DFT results

La2PdPt3Sb4 [P-4m2] by HSE06 hybrid DFT => calculated band gap with SOC 0.00 eV
Zn0.75Mg0.25Te [P6_3mc], substitutionally disordered alloy by HSE06 hybrid DFT => calculated band gap with SOC 2.22 eV, calculated Eg bowing factor 0.62 eV [observed: undoped Mg0.25Zn0.75Te (alloy, F-43m): band gap = 2.4 eV (UV-vis-NIR transmittance)]
Au2Ba6OPt [P2_1/c] by r2SCAN meta-GGA => calculated band gap with SOC 0.00 eV
Cu2ZnSn0.125Ge0.875S4 [I-4], substitutionally disordered alloy by HSE06 hybrid DFT => calculated band gap with SOC 1.80 eV, calculated Eg bowing factor 0.24 eV
Pd6AgAu5 [Cmmm] by r2SCAN meta-GGA => calculated band gap with SOC 0.00 eV
InSb0.889As0.111 [F-43m], substitutionally disordered alloy by HSE06 hybrid DFT => calculated band gap with SOC 0.09 eV, calculated Eg bowing factor 0.66 eV
Hg4Se3S [Pmn21] by HSE06 hybrid DFT => calculated band gap with SOC 0.00 eV
Ba2InSb2 [Cmc2_1] by HSE06 hybrid DFT => calculated band gap with SOC 0.00 eV
As3BiPt4Sr2 [P-4m2] by HSE06 hybrid DFT => calculated band gap with SOC 0.00 eV
PdRbTe [C2/m] by HSE06 hybrid DFT => calculated band gap with SOC 0.00 eV
Fe7Ta6 [R-3m] by r2SCAN meta-GGA => calculated band gap with SOC 0.00 eV
Nb3AuZn [P213] by r2SCAN meta-GGA => calculated band gap with SOC 0.00 eV
RuSb [Pnma] by r2SCAN meta-GGA => calculated band gap with SOC 0.00 eV [observed: band gap = 0 eV (a metal, no gap)]